Calculated properties

orthorhombic CsLi2O4RbZn2 (space group C222), uniaxial strain ε = -2% along [001] by DSH => theoretical smallest direct gap 5.878 eV
rhombohedral KO2Tl (space group R-3m), (11-20) surface plane, slab thickness = 8.6 Å by HSE06 hybrid DFT => theoretical smallest direct gap 2.680 eV
BaZnO2 (space group Pna21), (110) surface, 9.6 Å film by HSE12 => theoretical smallest direct gap 2.864 eV
ZnHg2STe2 (space group P3m1) by HSE12s => theoretical smallest direct gap 0.154 eV
tetragonal BHfNaO4 (space group I-4), same cell size and shape as NaBTiO4 by HSE06 hybrid DFT => theoretical smallest direct gap 6.400 eV
trirutile MgO6Ta2, uniaxial strain ε = +3% along [110] by BLYP => theoretical smallest direct gap 2.915 eV [lab value: MgO6Ta2 (P42/mnm): optical gap 4.28 eV (at an unstated temperature, from the absorption edge in transmission, on a single crystal)]
zinc-blende AsB, shear strain of +5.4% between the [110] and [001] directions by M05-2X => theoretical smallest direct gap 5.520 eV [lab value: unstrained AsB (zinc blende, F-43m): smallest direct gap 4.12 eV (300 K, spectroscopic ellipsometry)]
monoclinic C9H3Cl2NO2S (space group C2/c), at 1.5 gigapascals by HSE06+D3 => theoretical smallest direct gap 3.688 eV